According to r2SCAN+rVV10, single-layer BiOCl in contact with In(001) has an unrelaxed W$_{sep}$ of 0.260 J m⁻², a sheet-to-surface distance of 3.31 Å, a contact work function of 4.03 eV and a ΔE$_{vac}$ on adding the sheet of 0.339 eV. At the r2SCAN level, monoclinic Ti$_2$W$_5$ [C2/m] (-1.6% strain applied along the [010] axis) shows an a of 10.07 Å, a unit cell dimension b of 3.123 Å, a c lattice constant of 7.150 Å, a mass density of 15.14 g/cm³, a mean nearest-neighbour (NN) spacing of 2.705 Å and a distance from titanium to the closest atom in its first coordination shell of 2.736 Å. According to r2SCAN, rhombohedral ordered Ga$_{1.5}$Al$_{0.5}$O$_3$ [R-3] has a n(O 2p) per atom summed over filled states of 5.0 and a DOS-weighted average of E − E$_{VBM}$ over occupied O 2p states of -2.32 eV. According to r2SCAN, monoclinic Cs$_2$Cm$_2$O$_5$ [C2/m] has a ΔH$_f$ of -2.42 eV per atom. At the HSE06 level, the (110) surface plane of tetragonal ordered NbW$_{0.5}$Mo$_{0.5}$ [P4/mmm] (6.8 Å thin film) (remark: doubtful: it includes the strain energy of another functional's geometry) shows a surface energy γ of 3.09 J m⁻². According to r2SCAN, orthorhombic KCuO$_2$ [Cmcm] (at T = 600 K) has a cubic-to-harmonic force ratio in percent at classical thermal displacements of 23, a four-phonon percentage of the total scattering rate of heat-carrying phonons of 27 and a percentage contribution of tunneling to thermal conductivity of 11. At the r2SCAN level, epsilon-W$_2$C shows a V/N of 12.5 A^3/atom. According to r2SCAN, Ag2CdGeS4 [Pmn21] has a ΔH$_f$ of -0.45 eV per atom. At the r2SCAN+rVV10 level, trigonal GaGeAsSe [P3m1] (at T = 600 K) shows a κ$_L$ of 8.3 W/(m K), a phonon thermal conductivity of the isotopically pure crystal of 8.4 W/(m K), a lattice thermal conductivity at a grain size of 100 nm of 5.1 W/(m K), a lattice contribution to the thermal diffusivity of 5.0 mm²/s, an isochoric heat capacity per unit volume of 1.67 MJ/(m³ K) and a specific-heat-weighted anharmonic phonon linewidth in percent of frequency of 1.5. At the r2SCAN level, HfTa2Ga4 [I4/mmm] shows a shear modulus of elasticity of 87.5 GPa, a tensile modulus of 221 GPa, a ν of 0.26, a mass density of 11.6 g/cm³, an incompressibility K of 155 GPa and an A^U of 0.51. At the r2SCAN level, MgAg4Ga4 [C2/m] shows an abs. cross section per particle volume (small sphere in water, 400–700 nm) of 12 μm²/μm³ and an abs. cross section per particle volume (small sphere in water, 700–1350 nm) of 2.1 μm²/μm³. According to r2SCAN with spin–orbit coupling, C24H40N2Si2 [P-1] has a spin splitting of the valence band of 0.00 meV, a valence-band linear Rashba/Dresselhaus spin-splitting coefficient of 0.00 eV Å, an energy separation of the spin-split conduction bands of 0.00 meV and a spin-splitting coefficient α for conduction electrons of 0.00 eV Å. According to r2SCAN, La2Rh3Al9 [C2/c] has a ρλ product along the least favorable axis of 37.6 ×10⁻¹⁶ Ω m². According to r2SCAN, hexagonal Zr$_3$Ru$_3$Si$_2$Ge [P-62m] (P-62m configuration, 42% heteroatomic pairs) has a calculated VBM–CBM gap of 0.00 eV. At the r2SCAN level, hexagonal AgF [P6$_3$/mcm] shows a V/N of 15.9 A^3/atom. When AgF (Fm-3m) is measured, the volume is 14.89 Å³/atom (diffraction). According to r2SCAN, triclinic Na$_3$LiWO$_5$ [P-1] has a V$_{zz}$ at the Li nucleus of 0.088 ×10²¹ V/m², a η of the EFG at Li of 0.68, an abs(C$_Q$) for Li of 0.085 MHz, a maximum lithium nuclear quadrupole resonance (NQR) frequency of 0.046 MHz, a V$_{zz}$ at the W nucleus of -23.6 ×10²¹ V/m² and a η of the EFG at W of 0.77. At the r2SCAN+rVV10 level, a random alloy of CdS$_{0.636}$Se$_{0.364}$ [P6$_3$mc] shows a mean Cd–S NN distance of 2.54 Å and a mean Cd–Se NN distance of 2.63 Å. According to r2SCAN+rVV10, monoclinic Tl$_6$SI$_2$Cl$_2$ [C2/m] has an abs(C$_Q$) for I of 132 MHz, a maximum iodine nuclear quadrupole resonance (NQR) frequency of 35.6 MHz, a V$_{zz}$ at the Cl nucleus of -2.50 ×10²¹ V/m², a η of the EFG at Cl of 0.26, an abs(C$_Q$) for Cl of 4.95 MHz and a maximum chlorine nuclear quadrupole resonance (NQR) frequency of 2.50 MHz. At the r2SCAN level, tetragonal ZrTa$_4$Mn$_5$ [P4/mmm] shows an unscreened plasma frequency of 4.15 eV, a square root of the mean-square Fermi velocity of 5.25 ×10⁵ m/s, an interconnect figure of merit ρλ of 16.5 ×10⁻¹⁶ Ω m², a minimum plasma frequency of 3.44 eV, a largest principal plasma frequency of 4.47 eV and an electrical resistivity times electron mean free path (ρ·λ) for transport along the best axis of 14.7 ×10⁻¹⁶ Ω m². At the r2SCAN+rVV10 level, triclinic Yb(IO$_3$)$_3$·2H$_2$O [P-1] shows an opposite-spin valence band edge below the VBM of 0.06 eV and an opposite-spin conduction band edge above the CBM of 3.05 eV. At the r2SCAN+rVV10 level, tetragonal Cs$_3$ZnBr$_5$ [I4/mcm] shows a shear modulus of elasticity of 8.5 GPa, a tensile modulus of 21.3 GPa, a ν of 0.25, a mass density of 4.23 g/cm³, an incompressibility K of 14.3 GPa and an A^U of 0.73. At the r2SCAN+rVV10 level, monoclinic Ra$_5$MoN$_5$ [C2/m] shows a mass density of 7.07 g/cm³, a formation energy ΔE$_{cp}$ relative to the most competing phases of -8 meV per atom and a crystal binding energy relative to isolated atoms of 4.32 eV per atom. At the DD-r2SCANH level, orthorhombic C$_6$H$_6$O$_7$ [P2$_1$2$_1$2$_1$] (at 0.5 GPa) shows a calculated VBM–CBM gap of 8.96 eV. At the r2SCAN+rVV10 with HSE06 band edges level, SrN$_2$O$_6$(100) (Pa-3) covered by SiS$_2$(010) (Ibam) shows a valence-band edge of SiS$_2$ above that of SrN$_2$O$_6$ of 2.69 eV and a conduction-band edge of SiS$_2$ above that of SrN$_2$O$_6$ of 0.780 eV. According to r2SCAN+rVV10, amorphous 88TiO$_2$-12MgO (mol%) (remark: a learned potential made the glass) has a ρ of 3.86 g/cm³. At the r2SCAN level, Zr2Ni2Pd2InAl [P-4m2] shows an unscreened plasma frequency of 4.08 eV, a square root of the mean-square Fermi velocity of 3.85 ×10⁵ m/s, an interconnect figure of merit ρλ of 12.0 ×10⁻¹⁶ Ω m², a minimum plasma frequency of 4.01 eV, a largest principal plasma frequency of 4.11 eV and an electrical resistivity times electron mean free path (ρ·λ) for transport along the best axis of 11.5 ×10⁻¹⁶ Ω m². At the r2SCAN level, Sc3Rh2Pt [P4/mmm] shows an a of 3.228 Å, a c lattice constant of 9.757 Å, a mass density of 8.748 g/cm³ and a mean nearest-neighbour (NN) spacing of 2.798 Å. According to PBEsol, tetragonal Li$_2$BaTe$_2$ [I4/mmm] has a lowest zone-center optical phonon frequency (negative if imaginary) of 61.97 1/cm. At the r2SCAN level, CsNdP4O12 [P21] shows a n(Cs 5p) per atom summed over filled states of 6.0, a DOS-weighted average of E − E$_{VBM}$ over occupied Cs 5p states of -5.56 eV, a n(Nd 5d) per atom summed over filled states of 1.1, a DOS-weighted average of E − E$_{VBM}$ over occupied Nd 5d states of -3.48 eV, a n(P 3p) per atom summed over filled states of 1.1 and a DOS-weighted average of E − E$_{VBM}$ over occupied P 3p states of -5.46 eV. At the r2SCAN+rVV10 level, orthorhombic AuScTe$_2$ [Amm2] shows an average partial charge on gold by Bader partitioning of -0.46 e, an average partial charge on scandium by Bader partitioning of 1.66 e and an average partial charge on tellurium by Bader partitioning of -0.60 e. At the r2SCAN level, monoclinic La$_2$O(CN$_2$)$_2$ [C2/c] shows a V$_{zz}$ at the O nucleus of -0.98 ×10²¹ V/m², a η of the EFG at O of 0.15, an abs(C$_Q$) for O of 0.609 MHz and a maximum oxygen nuclear quadrupole resonance (NQR) frequency of 0.182 MHz. According to r2SCAN, monoclinic LaRuIn [C2/m] has a reflectance at 450 nm of 54 %, a reflectance at 550 nm of 54 %, a reflectance at 633 nm of 58 % and a reflectance at 650 nm of 58 %.